DFT results

Compound  Space group  observed  Theory  Result
nickel vanadium selenide NiVSe₄  #10  -  r²SCAN  Curie temperature 317 K; magnetic transition temperature from mean-field theory (MFT) 454 K; Weiss constant θ 454 K; spin-wave bandwidth 260 meV
KCr(PO₄)F  #33  -  r2SCAN+U  Curie temperature 7.6 K; magnetic transition temperature from mean-field theory (MFT) 17 K; Weiss constant θ 17 K
Mg2CrV3O8  R-3  -  r2SCAN+U  Curie temperature 77 K; magnetic transition temperature from mean-field theory (MFT) 143 K; Weiss constant θ -102 K; spin-wave bandwidth 37 meV; spin-wave stiffness coefficient 86 meV Å²; exchange stiffness parameter 0.70 pJ/m
MnSbO₄  #60  -  r2SCAN+U  Curie temperature 68 K; magnetic transition temperature from mean-field theory (MFT) 120 K; Weiss constant θ 120 K; spin-wave bandwidth 32 meV; spin-wave stiffness coefficient 25 meV Å²; exchange stiffness parameter 0.60 pJ/m
intermetallic Zr₄CrBi₂  #140  -  r²SCAN  Curie temperature 411 K; magnetic transition temperature from mean-field theory (MFT) 692 K; Weiss constant θ 692 K; spin-wave bandwidth 323 meV
barium iron hafnium oxide Ba₃Fe₂HfO₉  #164  -  r²SCAN  Curie temperature 389 K; magnetic transition temperature from mean-field theory (MFT) 699 K; Weiss constant θ 699 K; spin-wave bandwidth 193 meV
pyrochlore Tl₂Mn₂O₇  -  Curie temperature = 117 K (pyrochlore), Curie-Weiss temperature = 175 K  r2SCAN+U  Curie temperature 139 K; magnetic transition temperature from mean-field theory (MFT) 211 K; Weiss constant θ 211 K; spin-wave bandwidth 49 meV; spin-wave stiffness coefficient 75 meV Å²; exchange stiffness parameter 1.5 pJ/m
intermetallic Zr₂Cr₃Mn  #12  -  r²SCAN  Curie temperature 1230 K; magnetic transition temperature from mean-field theory (MFT) 2200 K; Weiss constant θ -1880 K; spin-wave bandwidth 645 meV
intermetallic RhPd₄Pt₄  #139  -  r²SCAN  Curie temperature 508 K; magnetic transition temperature from mean-field theory (MFT) 630 K; Weiss constant θ 533 K; spin-wave bandwidth 931 meV
scandium titanium phosphide ScTiP  #129  -  r²SCAN  Curie temperature 55 K; magnetic transition temperature from mean-field theory (MFT) 73 K; Weiss constant θ 66 K; spin-wave bandwidth 253 meV
tetragonal spinel CuRh₂O₄  -  Curie-Weiss temperature = -70 K (tetragonally distorted spinel)  r²SCAN  Curie temperature 94 K; magnetic transition temperature from mean-field theory (MFT) 113 K; Weiss constant θ 113 K; spin-wave bandwidth 100 meV
nickel gallium selenide Ni₅GaSe₈  #216  -  r²SCAN  Curie temperature 382 K; magnetic transition temperature from mean-field theory (MFT) 502 K; spin-wave bandwidth 379 meV
Li₂FeV(P₂O₇)₂  #1  -  r2SCAN+U  Curie temperature 5.8 K; magnetic transition temperature from mean-field theory (MFT) 10 K; Weiss constant θ -13 K